crystal, space group, functional, result, expt.
Hf3SiO8, P-43m, r2SCAN shifted to the HSE06 gap, refractive index n (λ → ∞) 2.03; electronic contribution to the dielectric constant 4.10; real refractive index (589 nm) 2.05; constringence 55; threshold energy for direct absorption of 1 per micrometer 6.09 eV; theoretical optical absorption onset relative to Eg 0.06 eV, -
Fr2AmF6, P-3m1, r2SCAN shifted to the HSE06 gap, refractive index n (λ → ∞) 1.56; electronic contribution to the dielectric constant 2.45; real refractive index (589 nm) 1.58; long-wavelength birefringence 0.035; birefringence Δn at 589 nm 0.037; constringence 64, -
HgNiCl5, C2/c, r2SCAN+U+rVV10 shifted to the HSE06 gap, refractive index n (λ → ∞) 2.37; electronic contribution to the dielectric constant 5.64; real refractive index (589 nm) 2.27; long-wavelength birefringence 0.336; birefringence Δn at 589 nm 0.565; threshold energy for direct absorption of 1 per micrometer 1.37 eV, -
Cu2WTe4, I-42m, r2SCAN+rVV10 shifted to the HSE06 gap, refractive index n (λ → ∞) 3.39; electronic contribution to the dielectric constant 11.5; real refractive index (589 nm) 4.98; long-wavelength birefringence 0.088; birefringence Δn at 589 nm 0.250; threshold energy for direct absorption of 1 per micrometer 1.34 eV, -
GeO2 (germanium oxide), I-4m2, r2SCAN shifted to the HSE06 gap, refractive index n (λ → ∞) 1.56; electronic contribution to the dielectric constant 2.44; real refractive index (589 nm) 1.58; long-wavelength birefringence 0.010; birefringence Δn at 589 nm 0.010; constringence 51, "GeO2 (P42/mnm): electronic permittivity = 4.4 (along c); GeO2 (hexagonal, P3121): size of the birefringence = 0.04; GeO2 (quartz, P3121): refractive index = 1.735"
Na6O(AsO4)Cl, F-43m, r2SCAN shifted to the HSE06 gap, refractive index n (λ → ∞) 1.55; electronic contribution to the dielectric constant 2.42; real refractive index (589 nm) 1.58; constringence 30; threshold energy for direct absorption of 1 per micrometer 3.71 eV; theoretical optical absorption onset relative to Eg 0.06 eV, -
Na3AlBi2, Ibam, r2SCAN shifted to the HSE06 gap+SOC, refractive index n (λ → ∞) 3.81; electronic contribution to the dielectric constant 14.5; real refractive index (589 nm) 3.63; long-wavelength birefringence 0.590; birefringence Δn at 589 nm 0.708; threshold energy for direct absorption of 1 per micrometer 0.57 eV, -
K3Sb2Cl9, P-3m1, r2SCAN+rVV10 shifted to the HSE06 gap, refractive index n (λ → ∞) 2.00; electronic contribution to the dielectric constant 3.99; real refractive index (589 nm) 2.14; long-wavelength birefringence 0.014; birefringence Δn at 589 nm 0.002; constringence 7.2, -
C6H24N4O8, P-1, r2SCAN+rVV10 shifted to the HSE06 gap, refractive index n (λ → ∞) 1.55; electronic contribution to the dielectric constant 2.40; real refractive index (589 nm) 1.56; long-wavelength birefringence 0.034; birefringence Δn at 589 nm 0.035; constringence 76, -
Li2Al2Si3O10·2H2O, Fdd2, r2SCAN shifted to the HSE06 gap, refractive index n (λ → ∞) 1.49; electronic contribution to the dielectric constant 2.22; real refractive index (589 nm) 1.50; long-wavelength birefringence 0.010; birefringence Δn at 589 nm 0.011; constringence 80, -
ordered Cs0.5Li0.5DyS2, Cmcm, r2SCAN+rVV10 shifted to the HSE06 gap, refractive index n (λ → ∞) 2.25; electronic contribution to the dielectric constant 5.07; real refractive index (589 nm) 2.36; long-wavelength birefringence 0.046; birefringence Δn at 589 nm 0.062; constringence 15, -
YAuTe2, Ima2, r2SCAN+rVV10 shifted to the HSE06 gap, refractive index n (λ → ∞) 4.53; electronic contribution to the dielectric constant 20.5; real refractive index (589 nm) 3.49; long-wavelength birefringence 1.569; birefringence Δn at 589 nm 1.449; threshold energy for direct absorption of 1 per micrometer 0.90 eV, -